Computed values

crystal & space group & case & method & remark & result & observed \\
\hline
K₂ThI₂Br₄ & C2/m & - & r²SCAN+D3(BJ) & doubtful & directionally averaged hole effective mass (harmonic mean) 0.966 mₑ & - \\
InGaN₂ & I4̄2d & - & G₀W₀@r²SCAN, before the exciton & - & theoretical Eg (G0W0, no excitonic correction) 1.49 eV & - \\
monoclinic strontium metasilicate (100) with a monoclinic Cu₆Sn₅(001) overlayer, fit 2 & - & - & r²SCAN+rVV10 & - & minimum atom–atom distance between film and substrate 1.91 Å; interface dipole 1.51 eV & - \\
cadmium carbodiimide (CdCN₂) & R3̄m & biaxial ε∥ = -0.8%, (0001) plane & hybrid DFT (HSE06) & - & average volume per atom 13 Å3/atom & unstrained CdCN2 (R-3m): volume 13.10 Å³/atom (diffraction) \\